With DFT-PBEsol, we obtain for MgGeN2O8 (space group C2/m, #12) (remark: without LO-TO splitting) an ω_max(Γ) of 1348 1/cm. With DFT-PBEsol, we obtain for Cu3AsS4 (space group P-43m, #215) (+2.4% biaxial strain parallel to (001)) (remark: without LO-TO splitting) an ω_max(Γ) of 323 1/cm. Calculations on CoPd3 (space group P4/mmm, #123) (-1% biaxial strain parallel to (001)) with CHGNet 0.3.0 (machine-learned potential) (remark: without LO-TO splitting) yield an ω_max(Γ) of 159 1/cm. Calculations on SnSi4C (space group Imm2, #44) with PET-OMat-S (machine-learned potential) (remark: without LO-TO splitting) yield an ω_max(Γ) of 545 1/cm. With PBEsol+SOC, we obtain for Ag3Ga (space group Pm-3m, #221) (remark: without LO-TO splitting) an ω_max(Γ) of 171 1/cm. Calculations on Ca2Hf3S8 (space group C2/m, #12) with DFT-r2SCAN (remark: without LO-TO splitting) yield an ω_max(Γ) of 361 1/cm. With DFT-r2SCAN, we obtain for Na3VS2Se2 (space group Fmm2, #42) (remark: without LO-TO splitting) an ω_max(Γ) of 482 1/cm. Calculations on Co3PtN (space group Pm-3m, #221) (+2% equibiaxial strain in (001), other strain components zero) with DFT-HSE06 (remark: without LO-TO splitting) yield an ω_max(Γ) of 679 1/cm. With HISS, we obtain for ZrTa2C (space group Cmmm, #65) (+2% equibiaxial strain in (001), other strain components zero) (remark: without LO-TO splitting) an ω_max(Γ) of 758 1/cm. With DFT-HSE06, we obtain for Co2NiAl (space group P4/mmm, #123) (under uniaxial strain of -3% in the [110] direction, other dimensions fixed) (remark: without LO-TO splitting) an ω_max(Γ) of 366 1/cm. With r²SCAN+D3(BJ)-ATM, we obtain for KRbH2F4 (space group I422, #97) (remark: without LO-TO splitting) an ω_max(Γ) of 1377 1/cm. With MACE-MPA-0 (machine-learned potential), we obtain for BaPtInSn2 (space group Imm2) (remark: without LO-TO splitting) an ω_max(Γ) of 161 1/cm. With DFT-r2SCAN, we obtain for YTa3O9 (space group P2_1/m, #11) (remark: has imaginary modes; without LO-TO splitting) an ω_max(Γ) of 961 1/cm. With MACE-MPA-0 (machine-learned potential), we obtain for ZrCu3S4 (space group P-43m, #215) (remark: without LO-TO splitting) an ω_max(Γ) of 386 1/cm. With DFT-r2SCAN, we obtain for MnNi3S4 (space group P-43m, #215) (-2.25% equibiaxial strain in (110), other strain components zero) (remark: without LO-TO splitting) an ω_max(Γ) of 446 1/cm. Calculations on cinnabar CdTe (space group P3_121, #152) (+2.4% biaxial strain parallel to (10-10)) with DFT-r2SCAN (remark: without LO-TO splitting) yield an ω_max(Γ) of 150 1/cm. In the lab, unstrained CdTe (F-43m) shows a highest zone-centre phonon of 141 cm⁻¹ (Raman scattering).